Yb₃Pt₂Ga₉ (No. 71) | r²SCAN | R(450 nm) 57 % | R(550 nm) 59 % | R(633 nm) 59 % | R(650 nm) 59 %
La₂CuGa₁₀ (No. 139) | r²SCAN | abs(C_Q) for Cu 2.62 MHz | highest nuclear quadrupole resonance frequency of copper 1.31 MHz
AcFeSbO₆ (No. 163) | r2SCAN+U | unsigned on-site spin magnetic moment (Fe, w/ SOC) 3.40 μB | total spin magnetic moment with spin-orbit coupling 4.00 μB per formula unit
Cu₃In₂GaSe₆ (No. 5) | HSE06 | computed band gap 0.99 eV
K₃Cd₂SbO₆ (No. 12) | r²SCAN | electron effective mass 0.35 m_0
PtV4S8 (P63/mmc) | HSE06 | maximum magnitude of the atomic-sphere moment μ(V) 1.32 μB
BaRh₃Ge₂ (No. 74) | r²SCAN | n(Ge 4p) per atom summed over filled states 2.8 | germanium 4p band centre (filled states only, Fermi level at zero) -3.65 eV
YCuZnAs₂ (No. 156), conduction-band electrons | r2SCAN + spin-orbit coupling (remark: The undoped crystal's own electrons and holes change the coefficient by 10 μV/K or more up to 10¹⁸ per cm³ at 300 K, up to 10¹⁹ at 600 K and up to 10²⁰ at 900 K, and the second set's often at heavier doping and lower temperature too. Those values, of which some even have their sign reversed, hang on the gap, and on giving electrons and holes the same relaxation time. r2SCAN usually makes a gap too narrow. HSE06 gives these bands a gap of 0.37 eV) | thermoelectric power at 900 K and a carrier density of 1e+18 cm⁻³ 1 uV/K | thermoelectric power at 900 K and a carrier density of 1e+19 cm⁻³ -36 uV/K | thermoelectric power at 900 K and a carrier density of 1e+20 cm⁻³ -227 uV/K | thermoelectric power at 900 K and a carrier density of 1e+21 cm⁻³ -146 uV/K
Ba₃ZnPtO₆ (No. 167), Zn-on-Ba antisite | r2SCAN with HSE06 band edges (remark: further charges may be stable) | unpaired-electron count n_unp at a net charge of +1 1 | unpaired-electron count n_unp at a net charge of 0 0.00
Sn₂GeSe₃ (No. 156) | r2SCAN+rVV10 shifted to the HSE06 gap | computed absorption onset relative to the band gap 0.02 eV | direct-transition absorption onset at α = 10 × 10⁴ cm⁻¹ 0.82 eV | direct contribution to the absorption coefficient at 589 nm 74 per μm | maximum theoretical PV efficiency for a 0.5-micrometer-thick absorber (direct absorption only) 6.0 %
Hf6Ni16Ge7 (Fm-3m) | r²SCAN | real permittivity ε′ at 633 nm -1.8 | imaginary part of the dielectric function at 633 nm 25
Fm-3m LaMg3(100) on I4/mcm SrS2(001) | r2SCAN+rVV10 | minimum interfacial distance 2.53 Å | potential step due to the interface dipole -1.42 eV
Sn₅Se₇ (No. 12) | r2SCAN+rVV10 | volume per atom 26.7 Å³ per atom
strontium titanium trioxide (SrTiO₃) (No. 11) | r²SCAN | distance to the convex hull 82 meV atom⁻¹ | cohesive energy per atom 6.37 eV/atom | crystal density 3.73 g cm⁻³ [measured: SrTiO3 (cubic perovskite, Pm-3m): density = 5.18 g/cm³ (298 K)]
langasite-type La₃Ga₅SnO₁₄, Si substitutional on Ga, 2d site at (1/3, 2/3, 0.47) | r2SCAN with HSE06 band edges (remark: By its imaginary polar vibration the perfect crystal would distort at 0 K, and these numbers are for the undistorted form) | (+1/0) level relative to the valence band maximum 5.17 eV | (+1/0) level's depth below the conduction band minimum 0.00 eV
Fe₆Ge₂P (No. 189) | r2SCAN+rVV10 | average DOS within approximately ±0.2 eV of the Fermi level 0.566 states/eV per atom | spin polarisation near the Fermi level -33.25 % | maximum site-projected spin moment 2.604 μB
ScZr2Ag (Pmma) | r²SCAN | bare intraband plasma frequency ħω_p 2.97 eV | lowest bare plasma energy over all polarisations 2.46 eV | lowest plasmon energy 13.82 eV | −Re(ε)/Im(ε) at a wavelength of 633 nm 0.12 | fraction of incident sunlight absorbed by an opaque specimen 39 % | visible light transmission (VLT) through a 10 nm film 21 %
tricopper nitride (Cu₃N) (No. 221), O substitutional on N | r2SCAN with HSE06 band edges | (+1/0) level relative to the valence band maximum 0.85 eV | (+1/0) level's depth below the conduction band minimum 0.02 eV
TiMnFeGa (No. 216) | r²SCAN | distance between the nearest iron and gallium atoms 2.61 Å | distance between the nearest manganese and gallium atoms 2.61 Å | distance between the nearest titanium and manganese atoms 2.61 Å
C10H7F3O3 (P-1) | r2SCAN+rVV10 | formation energy -0.57 eV/atom
C₈H₉CuN₅O₃S (No. 2) | r2SCAN+rVV10 shifted to the HSE06 gap | long-wavelength refractive index 1.97 | high-frequency dielectric constant ε_∞ 3.90 | n at 589 nm 2.13 | optical birefringence (λ → ∞) 0.603 | double refraction for 589 nm light 0.804 | direct-transition absorption onset at α = 1 × 10⁴ cm⁻¹ 2.65 eV
CsAu3Ga2 (Pnma) | r²SCAN | distance between the nearest gold and gallium atoms 2.59 Å | distance between the nearest cesium and gold atoms 3.53 Å
Ti₂AlN MAX phase | the RPA on formation and cohesion (on r2SCAN's orbitals) (remark: from hcp Ti) | formation energy in the random phase approximation -1.18 eV/atom
CrNi₈ (No. 139) | r²SCAN | m(Cr) 2.40 μB
Y₄GaI₅ (No. 12) | r2SCAN+rVV10 | real permittivity ε′ at 633 nm 4.2 | imaginary part of the dielectric function at 633 nm 6.3
ScAlCO (P63mc) | r²SCAN | maximum thickness-shear electromechanical coupling coefficient k² 3.1 % | highest transverse thin-film piezoelectric coefficient e_31,f 0.88 C/m2 | highest piezoelectric harvester figure of merit 6.3 GPa
Al₂PSb (No. 26), +1.2% [001] uniaxial strain | r²SCAN (remark: doubtful) | average ε_∞ 9.025 | static refractive index n(0) averaged over directions 3.004
Ta₆Co₁₆Si₇ (No. 225), (100) surface plane, top layer 4 Si, then Ta and, on the other side, top layer Ta, then 4 Co | r²SCAN | average surface formation energy 3.03 J m-2 | mean tensile surface stress τ (in-plane average) 1.8 N/m
LaMnFeP₂ (No. 119) | r²SCAN | EFG V_zz (La) 2.42 ×10²¹ V/m² | electric field gradient asymmetry η at the lanthanum nucleus 0.73 | abs(C_Q) for La 12.0 MHz | highest nuclear quadrupole resonance frequency of lanthanum 2.43 MHz | EFG V_zz (Mn) 2.72 ×10²¹ V/m² | electric field gradient asymmetry η at the manganese nucleus 0.98
Nb₂OsPtSn₂ (No. 122) | r²SCAN | electron effective mass 0.30 m_0
γ-GaSe (R3m), +1% uniaxial strain along [1-100] | rVV10 | volume per atom 25.8 Å³ per atom [measured: unstrained GaSe (P63/mmc): volume = 24.24 Å³/atom (diffraction)]
interface of β-In₀.₂₅Al₀.₇₅GaO₃ with β-Ga₂O₃, coherently strained to (2̄01)-oriented β-Ga₂O₃ | a dielectric-dependent hybrid + spin-orbit coupling | CBO (β-Ga2O3 − β-In0.25Al0.75GaO3) -0.544 eV | computed energy gap of β-In0.25Al0.75GaO3 5.527 eV | computed energy gap of β-Ga₂O₃ 5.050 eV